Calculations on strontium lanthanum silicide (SrLaSi2) in Cmcm with DFT (PBEsol) yield a volume per atom of 26.0 Å³/atom. Calculations on lithium lanthanum gallium oxide (Li2LaGaO4) in I-42m with DFT (PBEsol) yield a lowest zone-centre optic mode frequency (negative when imaginary) of 161.7 cm^-1, a mean clamped-ion dielectric constant of 4.111, a long-wavelength refractive index n∞ averaged over polarisation directions of 2.027 and a double refraction (ne − no) of 0.017. Calculations on magnesium silver germanide (Mg5Ag6Ge) in Immm with r2SCAN meta-GGA yield an Ag 4d orbital occupancy per atom of 9.9, a centroid of the occupied Ag 4d PDOS (EF = 0) of -5.51 eV, a Ge 4s orbital occupancy per atom of 1.8, a centroid of the occupied Ge 4s PDOS (EF = 0) of -8.45 eV, a Ge 4p orbital occupancy per atom of 3.6 and a centroid of the occupied Ge 4p PDOS (EF = 0) of -3.34 eV. With r2SCAN meta-GGA, we obtain for Ag3SiO4 in P-43n a calculated band gap of 0.00 eV. Calculations on mobile electrons in cesium zinc sulfide (Cs2Zn3S4) in Ibam with HSE06 + spin-orbit coupling yield a thermopower at 900 K for a doping level of 1e+18 cm⁻³ of -555 uV/K, a thermopower at 900 K for a doping level of 1e+19 cm⁻³ of -360 uV/K and a thermopower at 900 K for a doping level of 1e+20 cm⁻³ of -188 uV/K. With r2SCAN meta-GGA, we obtain for intermetallic MgTiRhGa in F-43m a mass-specific isochoric heat capacity at 298 K of 0.371 kJ/(kg K). With r2SCAN meta-GGA, we obtain for kesterite Cu2MgSnSe4 a principal EFG component Vzz at the Se site of 27.5 ×10²¹ V/m² and an asymmetry parameter of the electric field gradient at Se of 0.17. Calculations on ScPtGaSi in C2/m with r2SCAN meta-GGA yield an ε2^inter(3 eV) of 17 and an ε2^inter(5 eV) of 10. With r2SCAN meta-GGA, we obtain for sodium indium telluride (NaInTe2) in I-42d (temperature: 300) a lattice thermal conductivity κL in the c direction at 300 K from the phonon BTE with the r2SCAN functional of 0.71 W/(m K). Calculations on Cu2ZnGeTe4 in I-4 (-0.5% biaxial strain in the (001) plane) with r2SCAN meta-GGA yield a lattice parameter along the a axis of 5.992 Å, a length of lattice vector c of 12.06 Å, a D_calc of 5.949 g/cm^3, a mean nearest-neighbour distance of 2.576 Å, a minimum first-shell coordination distance d_min of Te of 2.551 Å and a maximum first-shell bond length around tellurium of 2.643 Å. In experiments on unstrained Cu2ZnGeTe4 (stannite, I-42m), the density is 6.067 g/cm³ (300 K, X-ray). With r2SCAN meta-GGA, we obtain for niobium tungsten iron boride (Nb2WFe5B2) in P4/mbm a magnetic moment of 0.00 μB/atom. With r2SCAN meta-GGA, we obtain for iron germanide (Fe3Ge) in Pmmn a Fe 3d orbital occupancy per atom of 6.8, a centroid of the occupied Fe 3d PDOS (EF = 0) of -2.82 eV, a Ge 4s orbital occupancy per atom of 1.5, a centroid of the occupied Ge 4s PDOS (EF = 0) of -10.04 eV, a Ge 4p orbital occupancy per atom of 3.4 and a centroid of the occupied Ge 4p PDOS (EF = 0) of -4.60 eV. Calculations on Au2TiF6 in P-31m (on the lattice of Ag2TiF6) with HSE06 hybrid DFT yield a calculated band gap of 2.37 eV. Calculations on AgCu2PS4 in I-42m with r2SCAN + spin-orbit coupling yield an undoped Seebeck coefficient at 900 K of -343 uV/K. With r2SCAN+U, we obtain for Ba2SmMoO6 in P-1 an average QTAIM atomic volume of Ba of 23.1 Å³, an average QTAIM atomic volume of Sm of 14.7 Å³, an average QTAIM atomic volume of Mo of 9.2 Å³ and an average QTAIM atomic volume of O of 13.9 Å³. Calculations on rubidium sodium gold arsenide (RbNaAuAs) in P21/m with r2SCAN+rVV10 shifted to the HSE06 gap yield a RI (long-wavelength limit) of 2.96, an optical dielectric constant of 8.77, a real part of the complex refractive index at 589 nm of 3.13, a birefringence in the long-wavelength limit of 1.064, a birefringence at 589 nm of 0.976 and a direct absorption onset at α = 1 μm⁻¹ of 1.40 eV. With r2SCAN+rVV10, we obtain for In2GeTe3 in Immm a volume per atom of 28.6 Å³/atom. With r2SCAN meta-GGA, we obtain for Mo3Sb7 in Im-3m a dω/dP of the highest-frequency phonon of 4.2 cm-1/GPa, a mode Grüneisen parameter γ of the highest optical phonon of 2.03, a minimum Grüneisen coefficient of vibrational modes with wavenumbers of at least 50 cm-1 of -0.1 and a bulk modulus B of 115 GPa. As measured, it has a bulk modulus of 112 GPa (cubic, single crystal, 300 K, inelastic x-ray scattering group velocities). With r2SCAN+rVV10, we obtain for beryllium tin telluride (Be6SnTe8) in P-42m (temperature: 300) a lattice thermal conductivity κL in the c direction at 300 K from the phonon BTE with the r2SCAN functional of 6.63 W/(m K). With r2SCAN meta-GGA, we obtain for neodymium iridium phosphide (NdIrP) in I41md (remark: metallic, and in good metals electrons carry most of the heat) a B/G ratio of 3.02, a longitudinal wave velocity of 4.56 km/s, a vt of 2.19 km/s, an average elastic wave velocity vm of 2.46 km/s, a ΘD of 270 K and an amorphous limit of the lattice thermal conductivity of 0.68 W/(m K). Calculations on Zn2GeTe4 in I-42m with HSE06 + spin-orbit coupling yield a conductivity-to-relaxation-time ratio (undoped, a direction, 600 K) of 0.00077 ×10¹⁸ per Ω m s, a conductivity-to-relaxation-time ratio (undoped, a direction, 900 K) of 0.026 ×10¹⁸ per Ω m s, an undoped electrical conductivity over relaxation time along the c axis at 600 K of 0.00068 ×10¹⁸ per Ω m s and an undoped electrical conductivity over relaxation time along the c axis at 900 K of 0.022 ×10¹⁸ per Ω m s. Calculations on a (102)-oriented surface of bismuth scandium sulfide (BiScS3) in Pnma with r2SCAN meta-GGA yield a surface energy γ of 0.56 J m⁻². With r2SCAN meta-GGA, we obtain for GaAl2N2Sb in P21 a bulk modulus of 128 GPa. Calculations on Zr6MnGe2 in P-62m with r2SCAN + spin-orbit coupling yield a spin magnetization of 0.15 T. With r2SCAN+rVV10, we obtain for K2Cd2AsI3 in P-4m2 a volume per atom of 36.3 Å³/atom. Calculations on the (111) surface of PmCu in Cmcm with r2SCAN meta-GGA yield a workfunction of 3.15 eV. With r2SCAN+rVV10, we obtain for C32H34N4O2 in P-1 a me* (5° from [100]) of 5.4 m_e. With RPBE, we obtain for Hg7InS6Cl5 in P-1 (remark: it relaxed far from the starting structure) a calculated band gap of 1.50 eV. When Hg7InS6Cl5 (triclinic) is measured, the band gap is 2.54 eV. Calculations on potassium mercury plutonium oxide (K4HgPu3O12) in Im-3m with r2SCAN meta-GGA yield an E_hull of 35 meV per atom, an atomisation energy per atom of 4.71 eV/atom, a D_calc of 6.90 g/cm^3 and an energy of formation including the spin-orbit interaction of -2.391 eV/atom. With r2SCAN meta-GGA, we obtain for Sc2Ti2Sn2O in I4/mmm an absolute value of eQV_zz/h at the titanium nucleus of 11.5 MHz, a Ti NQR frequency ν_NQR (highest line) of 2.34 MHz, a principal EFG component Vzz at the Sn site of -2.53 ×10²¹ V/m², an asymmetry parameter of the electric field gradient at Sn of 0.66, a principal EFG component Vzz at the O site of 0.83 ×10²¹ V/m² and an asymmetry parameter of the electric field gradient at O of 0.96. With r2SCAN meta-GGA, we obtain for rubidium scandium fluoride (Rb2ScF5) in C2/m a Rb 4p orbital occupancy per atom of 6.0, a band center ε_4p − E_VBM of occupied Rb states of -6.52 eV, a Sc 3d orbital occupancy per atom of 1.0, a band center ε_3d − E_VBM of occupied Sc states of -1.57 eV, a F 2p orbital occupancy per atom of 5.7 and a band center ε_2p − E_VBM of occupied F states of -0.84 eV. With r2SCAN meta-GGA, we obtain for Ti2Cr2C3 in R-3m (no spin) an E_f of -0.46 eV/atom.